Simulation summary

1. beta-PbO [Pbcm]: r2SCAN+rVV10 rate of change of the band gap with pressure -52.0 meV/GPa, calculated hydrostatic deformation potential of the gap (dE_g/dlnV) 1.30 eV, calculated a_V (lowest direct gap) 2.68 eV, bulk modulus 24.9 GPa [experiment: bulk modulus = 22.7 GPa (massicot, single crystal, isothermal, single-crystal XRD compression)]
2. V2MnRh3 [Cmmm]: DFT-r2SCAN optical absorption per unit volume of a small spherical particle in water between 400 and 700 nm 8.0 μm²/μm³, optical absorption per unit volume of a small spherical particle in water between 700 and 1350 nm 3.0 μm²/μm³
3. ordered Au3Ga0.5Al1.5 [P21/m]: DFT-r2SCAN gallium electric field gradient (V_zz) -2.49 ×10²¹ V/m², asymmetry parameter η of the Ga EFG tensor 0.74, Ga quadrupolar coupling constant C_Q (absolute value) 10.3 MHz, highest Ga NQR frequency 5.61 MHz
4. CdGa4As4S [R3m], Fe_Ga center, at (0, 0, 0.6), Wyckoff 3a: DFT-HSE06 acceptor ionization energy (-/0) 0.29 eV, charge-state transition level (-/0) under the CBM 0.95 eV
5. Cu2InScO4 [P2/m]: DFT-r2SCAN average distance from the Sc site to its 6 nearest neighbors 2.135 Å
6. RhPoBr [C2/m]: r2SCAN+rVV10 Rh–Br nearest-neighbor distance 2.64 Å, Rh–Po nearest-neighbor distance 2.65 Å
7. Ba2CoO4 [Pnma]: r2SCAN+U largest local spin moment inside an integration sphere 2.94 μ_B, stabilization energy of the best altermagnetic state over the best competing magnetic state -12 meV per magnetic atom [experiment: Ba2CoO4 (monoclinic, P21/c): ordered moment = 2.69 μB (single crystal, for Co, 5 K, single-crystal neutron diffraction)]
8. SrAs2 [P21/m]: r2SCAN+rVV10 As 4s orbital occupancy per atom 1.8, centre of gravity of the occupied As 4s states with respect to the Fermi energy -10.99 eV, As 4p orbital occupancy per atom 3.8, centre of gravity of the occupied As 4p states with respect to the Fermi energy -3.14 eV
9. ordered Ge0.8Sn0.2S0.2Se0.8 [R3m], under uniaxial strain of +1.5% in the [1-100] direction: DFT-r2SCAN V/N 24.2 Å³ per atom
10. Ca3FeCl8 [C222]: r2SCAN+U+rVV10 formation energy -2.31 eV/atom
11. YAg6Al2 [P4/mmm]: DFT-r2SCAN ε′(633 nm) -14, imaginary permittivity ε″ at 633 nm 10
12. Pb3Ga3SbSi2O14 [P321]: DFT-HSE06 calculated bandgap energy 4.20 eV